- ZnSe, Au migration by the interstitial mechanism, zinc-blende, charge +1: RPA+ on r2SCAN's orbitals (remark: this method missed its lab check) migration barrier in all three dimensions 0.30 eV
- Ba$_{4}$P$_{2}$O (Cmce, no. 64): DFT-r2SCAN formation energy per atom -1.69 eV per atom
- alpha-tungsten(VI) oxide (P4/ncc, no. 130), (101) surface plane, d$_{slab}$ = 6.6 Å: DFT-r2SCAN surface electron affinity 6.17 eV; vs measured: WO3 (P21/c): surface electron affinity 6.4 eV
- cubic Hf3N4 (I-43d): PBE0 calculated lowest direct bandgap 2.65 eV; vs measured: band gap 1.8 eV (at an unstated temperature, by x-ray absorption and emission)
- antimony sulfide (P2$_{1}$/m, no. 11), conduction-band electrons: r2SCAN+SOC (remark: The undoped crystal's own electrons and holes change the coefficient by 10 μV/K or more up to 10¹⁸ per cm³ at 900 K, and the second set's often at heavier doping and lower temperature too. Those values hang on the gap, and on giving electrons and holes the same relaxation time. r2SCAN usually makes a gap too narrow) (PF/τ)_max (300 K) 13 ×10¹⁰ W/(m K² s), (PF/τ)_max (600 K) 31 ×10¹⁰ W/(m K² s), (PF/τ)_max (900 K) 49 ×10¹⁰ W/(m K² s)
- NaCl-type sodium bromide, at T = 300 K: r2SCAN+rVV10 50% quantile of the κ$_{L}$-weighted phonon frequency distribution for a 100 nm grain size 61 cm⁻¹, 90% quantile of the κ$_{L}$-weighted phonon frequency distribution for a 100 nm grain size 94 cm⁻¹
- Immm Rb$_{2}$PtS$_{2}$(001)/I4/mmm Ba$_{4}$Sb$_{2}$O(001) stack: r2SCAN+rVV10 with HSE06 band edges valence-band edge of Rb$_{2}$PtS$_{2}$ above that of Ba$_{4}$Sb$_{2}$O -1.61 eV, conduction-band edge of Rb$_{2}$PtS$_{2}$ above that of Ba$_{4}$Sb$_{2}$O -0.15 eV
- LiAgGa$_{2}$S$_{4}$ (I$\bar{4}$, no. 82): DFT-HSE06 calculated lowest direct bandgap 3.20 eV, volumetric mass density 3.80 g cm⁻³, decomposition energy ΔE$_{d}$ (compound minus competing phases) -1 meV atom⁻¹
- Al$_{0.9375}$Ga$_{0.0625}$As/Ge heterostructure, (110) orientation, at the in-plane lattice constant of Ge: HSE06+SOC valence-band edge of Al$_{0.9375}$Ga$_{0.0625}$As above that of Ge -1.205 eV, calculated energy gap of Al$_{0.9375}$Ga$_{0.0625}$As 1.963 eV, calculated energy gap of Ge 0.716 eV
- Ba$_{3}$Ca$_{4}$Ag$_{4}$ (Immm, no. 71): DFT-r2SCAN reflectance trough wavelength 430 nm, reflectance R(λ$_{dip}$) 39 %
- La$_{3}$Zn$_{4}$Si$_{2}$ (C2/m, no. 12): DFT-r2SCAN elastic tensor component C$_{11}$ 123 GPa, elastic tensor component C$_{12}$ 46.7 GPa, elastic tensor component C$_{13}$ 31.5 GPa, elastic tensor component C$_{22}$ 132 GPa, elastic tensor component C$_{23}$ 53.8 GPa, elastic tensor component C$_{33}$ 129 GPa
- hexagonal gallium nitride, fluorine–silicon complex ($\mathrm{F_{i}}$–$\mathrm{Si_{Ga}}$): DFT-HSE06 (remark: Si_Ga–F_i(+2) can rearrange into a lower defect; F_i can rearrange into a lower defect) binding energy of the complex (positive means attraction) for ($\mathrm{Si_{Ga}}$-$\mathrm{F_{i}}$)[2+] formed from $\mathrm{Si_{Ga}}$[+] + $\mathrm{F_{i}}$[+] -0.43 eV
- CsIn$_{5}$S$_{8}$ (C2/m, no. 12): r2SCAN+rVV10 average volume per atom 23.9 Å^3/atom
- Cu$_{7}$Cd (Fm$\bar{3}$m, no. 225), at 10 GPa: optB88-vdW average volume per atom 12.2 Å^3/atom
- aluminum selenide (Cc, no. 9), at T = 600 K: r2SCAN+rVV10 median free path of the heat carriers 42 nm, median group velocity of heat-carrying phonons 2.2 km/s, median lifetime of the phonons responsible for heat conduction 16 ps
- Mg3Rh4Sb (R-3m): DFT-r2SCAN absorptive part of the interband relative permittivity at 0.5 eV 25, absorptive part of the interband relative permittivity at 0.75 eV 25, absorptive part of the interband relative permittivity at 1 eV 34, absorptive part of the interband relative permittivity at 1.25 eV 30, absorptive part of the interband relative permittivity at 1.5 eV 25, absorptive part of the interband relative permittivity at 2 eV 18
- Hf2Pt3Pd (P4mm): DFT-PBEsol average volume per atom 16.8 Å^3/atom
- beta-gallium(III) oxide (C2/m, no. 12), interstitial gold atom: DFT-HSE06 (3+/+) thermodynamic transition level above the valence band edge 1.09 eV, (3+/+) thermodynamic transition level below the conduction band edge 3.12 eV
- C$_{16}$H$_{15}$NO$_{3}$S (P$\bar{1}$, no. 2): r2SCAN+rVV10 E_above_hull 218 meV atom⁻¹, energy of cohesion 5.01 eV per atom, volumetric mass density 1.50 g cm⁻³
- Mn$_{7}$Pd$_{9}$ (I4/mmm, no. 139), neutral missing palladium atom, Pd-rich growth, Wyckoff site 2b at x = 0, y = 0, z = 0.5: DFT-r2SCAN formation energy before geometry optimization 1.61 eV, net moment change 0.5 μ_B
- CaMg$_{8}$Al$_{4}$ (I4/mmm, no. 139): DFT-r2SCAN worst-axis ρ$_{0λ}$ 20.2 ×10⁻¹⁶ Ω m²
- HfFe$_{4}$Ga (F$\bar{4}$3m, no. 216): DFT-r2SCAN elastic tensor component C$_{11}$ 166 GPa, elastic tensor component C$_{12}$ 80.9 GPa, elastic tensor component C$_{44}$ 90.4 GPa
- I4$_{1}$/amd Sn(100)/P$\bar{4}$m2 InGaAs$_{2}$(100) [zincblende (110)] interface: r2SCAN+rVV10 with HSE06 band edges (remark: this method failed a lab check: a barrier's change between two metals on one substrate) Schottky barrier to the conduction band 0.111 eV, Schottky barrier to the valence band 0.448 eV
- BiPd$_{6}$O$_{8}$ (Fm$\bar{3}$m, no. 225): DFT-r2SCAN plasma energy ħω_p 1.19 eV, rms electron group velocity at E$_{F}$ 1.54 ×10⁵ m/s, bulk resistivity × electron mean free path 54.0 ×10⁻¹⁶ Ω m²